Computed values

Formula  Space group  Case  Theory  Result  experiment
Ta3ZnN  Cmcm, orthorhombic  -  r2SCAN  a 3.165 Å; length of lattice vector b 10.76 Å; lattice parameter c 8.309 Å; density 14.61 g/cm3; mean nearest-neighbour distance 2.259 Å; shortest Zn–neighbor distance in the first coordination shell 2.627 Å  -
BaMgAu2Zn  -  (100) thin film, roughly 9 angstroms thick  PBEsol  a 4.333 Å; length of lattice vector b 12.31 Å; mean nearest-neighbour distance 2.787 Å; thickness t measured between outermost atomic centres 6.577 Å  -
Y2AsBi  P4/mmm, tetragonal  -  r2SCAN  a 4.304 Å; lattice parameter c 6.091 Å; density 6.794 g/cm3; mean nearest-neighbour distance 3.043 Å  -
Pt5InBi  P4/mmm, tetragonal  Sb substituting for Bi (Sb(Bi)), 1 out of 4  r2SCAN  a 4.027 Å; lattice parameter c 7.769 Å; average distance from the impurity site to the 8 nearest atoms 2.730 Å; ΔV_atom/V_atom -0.974 %  -
phenakite-type Li2BeF4  -  -  HSE06  a 13.325 Å; lattice parameter c 8.905 Å  a = 13.29, c = 8.91 Å (Be2SiO4 type, single crystal, hexagonal cell, single-crystal X-ray diffraction)
alpha-CsCl  -  -  optB88-vdW  a 4.104 Å  a = 4.12 Å (cubic CsCl type, quoted experimental value)
CaC2-type CeC2  -  -  optB88-vdW  a 3.778 Å; lattice parameter c 6.334 Å  a = 3.87, c = 6.48 Å (C11, CaC2 type)
ordered Ge0.75Si0.25  R3m, rhombohedral  Al substituting for Ge (Al(Ge)) (site 1 of 6), 1 out of 24  r2SCAN  a 3.964 Å; lattice parameter c 39.01 Å; average distance from the impurity site to the 4 nearest atoms 2.442 Å; ΔV_atom/V_atom 0.315 %  -
scheelite-type LuVO4  -  Y substituting for Lu (Y(Lu)), 1 out of 4  r2SCAN  a 4.984 Å; lattice parameter c 11.04 Å; average distance from the impurity site to the 8 nearest atoms 2.353 Å; ΔV_atom/V_atom 1.063 %  -
GaB4P4Sb  Imm2  -  r2SCAN  a 3.410 Å; length of lattice vector b 3.413 Å; lattice parameter c 24.74 Å; density 4.136 g/cm3; mean nearest-neighbour distance 2.062 Å  -
SrPt2CuGa  I-4m2, tetragonal  Pd substituting for Cu (Pd(Cu)), 1 out of 5  r2SCAN  a 4.203 Å; lattice parameter c 11.03 Å; average distance from the impurity site to the 4 nearest atoms 2.660 Å; ΔV_atom/V_atom 0.618 %  -
CoAg  R-3m, rhombohedral  treated as non-magnetic  PBEsol  a 2.659 Å; lattice parameter c 13.07 Å; density 10.38 g/cm3; mean nearest-neighbour distance 2.659 Å  -
TiPtS2Se2  Pm, monoclinic  -  r2SCAN+rVV10  a 5.886 Å; length of lattice vector b 3.547 Å; lattice parameter c 5.922 Å  -
1T-HfSe2  -  3 GPa  r2SCAN+D3(BJ)  a 3.692 Å; lattice parameter c 5.923 Å; density 7.990 g/cm3; mean nearest-neighbour distance 2.642 Å; shortest Hf–neighbor distance in the first coordination shell 2.642 Å; maximum distance from Hf to its first-shell neighbors 2.642 Å  HfSe2 (P-3m1) at ambient pressure: density = 7.46 g/cm³; HfSe2 (hexagonal, P-3m1) at ambient pressure: a = 3.75 Å
C6Cl4O2  P21/c  +1.5% biaxial strain in the (001) plane  HSE06+D3  a 8.826 Å; length of lattice vector b 5.926 Å; lattice parameter c 8.628 Å; density 1.887 g/cm3; mean nearest-neighbour distance 1.413 Å; shortest O–neighbor distance in the first coordination shell 1.212 Å  C6Cl4O2 (P21/c): a = 8.575, b = 5.69, c = 8.7 Å (single crystal, 100 K, single-crystal X-ray diffraction, on the paper's own axes)
LiNbO3-type ZnSnO3  -  +2.4% strain applied along the [1-100] axis  HSE06  a 5.358 Å; lattice parameter c 13.95 Å; density 6.780 g/cm3; mean nearest-neighbour distance 2.014 Å; shortest Sn–neighbor distance in the first coordination shell 2.031 Å; maximum distance from Sn to its first-shell neighbors 2.122 Å  unstrained ZnSnO3 (R3c): a = 5.262, c = 14.003 Å (powder)
YZr3Al8  R3m  Sc substituting for Zr (next to 12 Al and 4 Zr), 1 in 12  r2SCAN  a 5.364 Å; lattice parameter c 26.33 Å; average distance from the impurity site to the 16 nearest atoms 3.170 Å; ΔV_atom/V_atom 0.110 %  -
ordered WS0.75Se1.25  P3m1, trigonal  biaxially strained by -2.4% in the (0001) plane  r2SCAN+D3(BJ)  a 3.169 Å; lattice parameter c 25.90 Å; density 9.040 g/cm3; mean nearest-neighbour distance 2.453 Å; shortest Se–neighbor distance in the first coordination shell 2.505 Å; maximum distance from Se to its first-shell neighbors 2.512 Å  -
ordered Sc0.5Al0.5N  R3m, rhombohedral  +1% strain applied along the [0001] axis  PBEsol  a 3.242 Å; lattice parameter c 16.36 Å; density 3.342 g/cm3; mean nearest-neighbour distance 1.953 Å; shortest N–neighbor distance in the first coordination shell 1.904 Å; maximum distance from N to its first-shell neighbors 2.140 Å  -
Ti5Ge3  P63/mcm, hexagonal  -  PBE  a 7.585 Å; lattice parameter c 5.215 Å  a = 7.556, c = 5.223 Å (polycrystal, powder XRD)
CuGeSiP3  Cm  -  r2SCAN  a 6.501 Å; length of lattice vector b 11.21 Å; lattice parameter c 6.459 Å; density 3.854 g/cm3; mean nearest-neighbour distance 2.244 Å; β (conventional cell) 109.6 degrees  -
LiH4PCO3  P21/c, monoclinic  -  r2SCAN+D3(BJ)  a 9.169 Å; length of lattice vector b 4.561 Å; lattice parameter c 9.273 Å; density 1.758 g/cm3; mean nearest-neighbour distance 1.279 Å; β (conventional cell) 96.60 degrees  a = 9.267, b = 4.604, c = 9.384 Å (single crystal, 85 K, single-crystal X-ray diffraction, on the paper's own axes)
wurtzite-derived ZnSiN2  -  -  PBEsol  a 5.237 Å; length of lattice vector b 6.235 Å; lattice parameter c 5.024 Å  a = 5.246, b = 6.28, c = 5.022 Å (powder XRD, on the paper's own axes)